DFT results

When K2WO4 (C2/m) is measured, a = 12.39, b = 6.105, c = 7.56 Å (crystal structure determination, on the paper's own axes). r2SCAN0 predicts that potassium wolframate in C2/m has a cell length a of 12.343 Å, a cell length b of 6.082 Å, a c-axis length of 7.511 Å and a lattice angle β of 115.90 degrees.
PBEsol + SOC predicts that CaTaIr$_{2}$Al in I$\bar{4}$m2 has an energy below which phonons contribute half of the electrical resistivity at 77 K of 8.5 meV.
HSE06 hybrid DFT predicts that the (10$\bar{1}$) surface plane of BiSbTe$_{3}$ in P2$_{1}$/m (top layer Te, then Te and Sb, from the bulk band edges) has a surface ionisation energy of 5.1 eV.
r2SCAN+U predicts that GaVO$_{3}$ in P2$_{1}$/m has a bulk modulus divided by modulus of rigidity of 1.88, a longitudinal wave speed c$_{L}$ of 6.26 km/s, a shear sound velocity of 3.49 km/s, an average elastic wave velocity v$_{m}$ of 3.88 km/s, a Debye temperature of 514 K and a κ$_{min}$ of 1.5 W/(m·K).